Simulation summary

According to LDA, a two-dimensional crystal of 2H-WS2 (2-layer stack) has a cleavage energy of 0.3 J/m2.

According to r2SCAN, intermetallic MgNiZnSn (F-43m, #216) has an energy of formation of 0.0 eV/atom.

In experiments on Ta (Im-3m) at ambient pressure, the volume is 18.06 Å³/atom (diffraction). At the PBE level, alpha-Ta (P = 8 GPa) shows a volume of 18 Å³/atom.

Experimentally, unstrained GaAs (cubic, F-43m) has a band gap of 1.4 eV (298 K). According to GW (G₀W₀@PBEsol), zinc-blende GaAs (F-43m, #216) (uniaxially strained by -1.5% along [001]) has a calculated smallest direct gap of 1.155 eV.

At the r2SCAN level, L12 Pb3Na shows an energy of formation of -0.2 eV/atom.

According to r2SCAN+rVV10, cesium cobalt oxide (Cs2CoO2) (I4/mmm, #139) has a net moment of 0.0 μB/atom.

At the HSE06 with spin-orbit coupling level, Zn3PIBr2 (Pm) shows a Rashba coefficient of the valence edge in HSE06 of 0.14 eV Å, an overall share of the conduction edge's spins on one axis in HSE06 of 53 %, an excess of the least direct gap over the band gap with spin-orbit coupling in HSE06 of 0.00 eV, an overall share of the valence edge's spins on one axis in HSE06 of 99 % and a valley splitting of the valence edge in HSE06 of 0.000 meV.

According to r2SCAN, Na2GeP2 (Ibam) has a density of 2.60 g/cm³, an energy above competing phases of 34 meV/atom and a cohesive energy of 2.95 eV/atom.

According to PET-OMAD-S (machine-learned potential), cubic Li3Bi (Fm-3m) (remark: without LO-TO splitting) has a top optical phonon of 321 cm-1.

When unstrained ZnS (cubic, F-43m) is measured, the band gap is 3.68 eV (298 K). According to HSE06@PBE, zinc-blende ZnS (F-43m, #216) ((001)-plane biaxial strain: +2%) has a calculated smallest direct gap of 3.211 eV.

Experimentally, MgZn2O3 (alloy, P63mc) has a band gap of 3.99 eV (film, optical transmission). According to HSE06@PBE, magnesium zinc oxide (MgZn2O3) (I-4m2, #119) ((100)-plane biaxial strain: +1%) has a calculated smallest direct gap of 3.165 eV.

According to r2SCAN, BeAs2O6 (P-31m, #162) has a density of 5.35 g/cm³, an energy above competing phases of 182 meV/atom and a cohesive energy of 4.40 eV/atom.

At the PBEsol level, PtCu2 (Fd-3m) (on the lattice of MgCu2) shows a density of states within about 0.2 eV of the Fermi level of 0.372 states/eV per atom.

At the r2SCAN linear response level, hexagonal NiSe (P63/mmc) shows a magnon bandwidth by linear response of 330 meV, a Curie-Weiss temperature by linear response of -566 K and a magnon speed by linear response of 110.7 km/s.

According to r2SCAN, intermetallic TaW2Cu (F-43m, #216) has a volume of 16 Å³/atom.

At the GW (G₀W₀@PBE) level, LiNbO2 (P63/mmc) (-0.75% biaxial strain in the (0001) plane) shows a calculated band gap of 2.5 eV.